1. Gd₂Ti₀.₇₅Sn₁.₂₅O₇ (Fd-3m, no. 227), randomly substituted solid solution: r2SCAN average volume per atom 13 Å³ per atom
2. Ag₂Ni₃(HPO₄)(PO₄)₂ (Ima2, no. 46): r2SCAN+U average volume per atom 11 Å³ per atom; vs observed: volume 10.77 Å³/atom (296 K, diffraction)
3. Ba₂PmBiO₆ (C2/m, no. 12): r2SCAN average volume per atom 17 Å³ per atom
4. InSH (Pm, no. 6), uniaxially strained by -1% along [001]: rev-vdW-DF2 average volume per atom 23 Å³ per atom
5. Sr₃Fe₂OsO₉ (P-3m1, no. 164): r2SCAN+U average volume per atom 12 Å³ per atom
6. TaS₂ (R-3m, no. 166): r2SCAN+D3(BJ) average volume per atom 20 Å³ per atom; vs observed: TaS2 (Fmm2): volume 35.06 Å³/atom (diffraction)
7. Mg₃Y₃ZnSi₂ (P-62m, no. 189): PET-MAD-S 1.6 (machine-learned potential) average volume per atom 22 Å³ per atom
8. KCaAg8Au2 (Pmmm): PBEsol average volume per atom 21 Å³ per atom